Simulation summary

We ran BLYP on PbRhHfLi (No. 216) and found that its cell volume per atom is 18.3 Å^3/atom.

When Pb4Ge7C5 (No. 6) (5 GPa) is calculated with PET-MAD-S 1.6 (machine-learned potential), the cell volume per atom is 18.2 Å^3/atom.

We ran r2SCAN+U on huntite-type YFe3B4O12 (No. 155) and found that its cell volume per atom is 10.0 Å^3/atom.

We ran MS1 on Hg4SSe2Te (No. 160) and found that its cell volume per atom is 29.9 Å^3/atom.

We ran r2SCAN on Pd2Co3AgSe8 (No. 160) and found that its cell volume per atom is 19.3 Å^3/atom.

When CuAlS2 (P-4m2) (at 6 GPa) is calculated with AM05, the cell volume per atom is 17.3 Å^3/atom. Measurements on CuAlS2 (I-42d) at ambient pressure find a volume of 18.57 Å³/atom (diffraction).

When CuYBaS3 (No. 63) is calculated with r2SCAN, the cell volume per atom is 23.2 Å^3/atom.

When chalcopyrite AlAgS2 (-1% isotropic strain within the (100) plane) is calculated with PBEsol+D3, the cell volume per atom is 20.4 Å^3/atom. In experiments on unstrained AlAgS2 (I-42d), the volume is 20.80 Å³/atom (diffraction).